First-principles data

We ran r²SCAN on TlAlO₂ (No. 62) and found that its formation energy is -2.33 eV per atom.
We ran r²SCAN on antiperovskite Mg₃SbN and found that its formation energy is -0.76 eV per atom.
We ran Boltzmann equation in r2SCAN on 2H-NaTaS₂ (temperature: 300) and found that its mean lattice thermal conductivity at 300 K by the Boltzmann equation in r2SCAN is 19.27 W/(m K).
We ran HSEsol on CsBeAuS₂ (No. 66) and found that its theoretical least direct gap is 1.76 eV and its density is 5.69 g/cm³.
We ran r2SCAN+rVV10 on Cd₅Zr₂Se₄Cl₁₀ (No. 3) and found that its density-of-states mass of the holes is 1.16 mₑ, its holes' distance to the next band at their edge is 0.08 eV, its holes' least distance to the next band, among the states near their edge is 0.02 eV and its distance from the holes' edge to the other spin's is 0.00 eV.
When Nb4Hg (I4/mmm) is calculated with optB86b-vdW, the formation energy is 0.10 eV per atom.
When NaFe₅WO₁₁ (No. 186) is calculated with r2SCAN+U, the largest atomic moment is 3.90 μB, the magnetisation is 0.00 T and the lead of parallel spins over the best other order is -182 meV per magnetic atom.
We ran PBEsol on TaN (No. 194) and found that its volume is 10.4 Å³ per atom. Experiment gives TaN (P63/mmc) a volume of 9.89 Å³/atom (diffraction).
When LiMoO₃Cl (No. 11) is calculated with r2SCAN+D4, the density is 3.51 g/cm³ and the energy above competing phases is 69 meV/atom.
We ran G0W0 from r2SCAN on LiNiO2 (P21/c) (start: r²SCAN) and found that its splitting of the conduction edge between the spins by G0W0 from r2SCAN is 0.00 eV and its splitting of the valence edge between the spins by G0W0 from r2SCAN is 0.00 eV.
We ran PBEsol on PtSn₂ (No. 225) (constrained to the PtAl₂ lattice) and found that its resistivity at 300 K is 13.1 μΩ cm.
When BaBeSi₂O₆ (No. 4) is calculated with r²SCAN, the density is 4.09 g/cm³ and the cohesive energy is 6.36 eV/atom.
When CrV₂O₄ (No. 91) is calculated with r2SCAN+U, the density is 4.83 g/cm³ and the energy above competing phases is 25 meV/atom.
When CuZn₂GaSe₄ (No. 17) is calculated with r2SCAN+rVV10, the net magnetic moment is 0.00 μB per atom.
When SrCuF₅ (No. 15) (bands: r2scan, kelvin: 600) is calculated with r2SCAN+DMFT on the frontier bands at 600 K, paramagnetic, the paramagnet's gap by DMFT on the frontier bands is 5.6 eV and the paramagnet's lasting local moment along one axis by DMFT on the frontier bands is 2 μB.
We ran PBE0 on α-LiAlO₂ and found that its theoretical band gap is 9.23 eV.